Simulation summary

At the r2SCAN+SOC level, cubic Ag4 O4 S1 Te1 (P213, #198) (remark: The undoped crystal's own electrons and holes change the coefficient by 10 μV/K or more up to 10¹⁸ per cm³ at 900 K, and the second set's often at heavier doping and lower temperature too. Those values hang on the gap, and on giving electrons and holes the same relaxation time. r2SCAN usually makes a gap too narrow. HSE06 gives these bands a gap of 1.73 eV; The holes are so heavy that they may hop rather than move in bands, which the calculation assumes) shows a undoped Seebeck coefficient with scattering by density of states (900 K) of -631 μV/K.
According to r2SCAN, W4MoCr5 (P4/mmm) has a formation energy of 0.15 eV per atom.
At the r2SCAN level, monoclinic Ag1 Ge3 Te4 (Pm, #6) shows a free path beyond which half of the heat is carried at 300 K by the Boltzmann equation in r2SCAN of 2.4 nm and a share of the heat-carrying phonons' scattering that is by four-phonon collisions at 300 K by the Boltzmann equation in r2SCAN of 20.0 %.
At the r2SCAN+rVV10 with HSE06 band edges level, the Pd(100)/Cu2ZnGeTe4(001) interface (remark: this method failed a lab check: a barrier's change between two metals on one substrate) shows an electron barrier of 0.22 eV and a hole barrier of 0.17 eV.
According to MS-B86bl, tetragonal Si4 Sr1 Y1 (I-4m2, #119) has a formation energy of -0.39 eV per atom.
According to r2SCAN+rVV10, C16H20FeN14S2 (P-1) has a volume of 9.8 Å³ per atom.
In experiments on ZrNi (Cmcm), the formation enthalpy is -97.1 kJ/mol, or -0.503 eV/atom (powder, calorimetry). At the PBE level, CrB-type ZrNi shows a formation energy of -0.48 eV per atom.
According to r2SCAN shifted to the HSE06 gap, Tl2Mn2TiSe4 (C2/m) has a refractive index at long wavelengths of 3.02, an electronic permittivity of 9.14, a refractive index at 589 nm of 3.56, a birefringence at long wavelengths of 0.206, a birefringence at 589 nm of 0.657 and an onset of direct absorption at 1 per μm of 1.37 eV.
At the r2SCAN+rVV10 level, trigonal Hg1 Mn1 Se2 (P3m1, #156) shows a volume of 23.9 Å³ per atom.
At the HSE06+SOC level, holes in Al2SnS4 (Cccm) shows a Seebeck coefficient at 900 K (doping 1e+18 per cm³) of 621 μV/K, a Seebeck coefficient at 900 K (doping 1e+19 per cm³) of 425 μV/K, a Seebeck coefficient at 900 K (doping 1e+20 per cm³) of 244 μV/K and a Seebeck coefficient at 900 K (doping 1e+21 per cm³) of 92 μV/K.
According to r2SCAN+U, CuNiV4O12 (C2) has a shear modulus of 34.7 GPa, a Young's modulus of 89.9 GPa, a Poisson ratio of 0.30, a density of 3.67 g/cm³, a hydrostatic bulk modulus of 71.5 GPa and a universal anisotropy index of 0.35.
According to PBEsol, a neutral Cl vacancy (site 3 of 4) in rhombohedral Cl4 Cu1 Li3 (R3m, #160) (32-atom host supercell, chemical potentials taken from the elemental phases) has a formation energy of 4.63 eV.
According to r2SCAN, AgMnNpS4 (Imma) has an electrons per atom (filled shells, Ag 4d) of 9.8, a band centre from the Fermi level (filled shells, Ag 4d) of -3.77 eV, an electrons per atom (filled shells, Mn 3d) of 5.2, a band centre from the Fermi level (filled shells, Mn 3d) of -3.55 eV, an electrons per atom (filled shells, Np 6d) of 2.3 and an electrons per atom (filled shells, Np 5f) of 4.0.
At the r2SCAN level, orthorhombic Al5 Fe1 Ru6 (Immm, #71) shows an elastic constant (C11) of 403 GPa, an elastic constant (C12) of 156 GPa, an elastic constant (C13) of 115 GPa, an elastic constant (C22) of 363 GPa, an elastic constant (C23) of 157 GPa and an elastic constant (C33) of 405 GPa.
According to r2SCAN with HSE06 band edges, Fe on Nb's site in Sr2GaNbO6 (I4/m) (remark: further charges may be stable) has a transition level above valence band (+1/0) of 0.81 eV, a transition level below conduction band (+1/0) of 4.15 eV, a transition level above valence band (-2/-3) of 4.42 eV and a transition level below conduction band (-2/-3) of 0.54 eV.
At the r2SCAN level, hexagonal B1 Ca3 O3 P1 (P63/mmc, #194) shows an elastic constant (C11) of 171 GPa, an elastic constant (C12) of 45.6 GPa, an elastic constant (C13) of 32.4 GPa, an elastic constant (C33) of 105 GPa and an elastic constant (C44) of 38.4 GPa.
According to r2SCAN+rVV10, Cs2Cd3Te4 (P42/mcm) has a formation energy of -0.85 eV per atom.
According to r2SCAN, triclinic O7 Te2 Zn2 (P1, #1) has an energy above hull of 85 meV/atom, a cohesive energy of 3.70 eV/atom, a density of 5.61 g/cm³ and a formation energy with spin-orbit coupling of -1.204 eV/atom.
At the DD-RSH-CAM level, hexagonal Cs1 S2 Sc1 (P63/mmc, #194) shows a calculated band gap of 3.30 eV.
At the r2SCAN level, FeRuRh4 (Pmmm) shows a largest spin moment within a sphere of 3.22 μB.
At the PET-OMAD-S (machine-learned potential) level, tetragonal Be2 P4 Si1 Sn1 (I-4, #82) shows an elastic constant C44 of 65.21 GPa, a Poisson's ratio (Hill average) of 0.240, a longitudinal speed of sound in a polycrystal of 6.773 km/s, a transverse speed of sound in a polycrystal of 3.961 km/s and an elastic Debye temperature of 499.4 K.
According to RPA+ on r2SCAN's orbitals, Ni_{i} migration in monoclinic zirconium(IV) oxide (neutral) (remark: this method missed its lab check) has a migration barrier (within the (1 0 0) plane) of 1.86 eV.
At the r2SCAN level, tetragonal AcOCl (actinium oxychloride) (P4/nmm, #129) (T = 600 K) shows a lattice thermal conductivity within one 100 nm grain (a) of 2.9 W/(m K), a lattice thermal conductivity within one 100 nm grain (b) of 2.9 W/(m K) and a lattice thermal conductivity within one 100 nm grain (c) of 0.88 W/(m K).
At the r2SCAN+U level, Ca2YWO6 (P21/c) shows an effective density of valence states at 300 K of 5.8e+19 per cm³, a distance to the next valence band of its spin of 0.11 eV and a distance to the valence top of the other spin of 2.52 eV.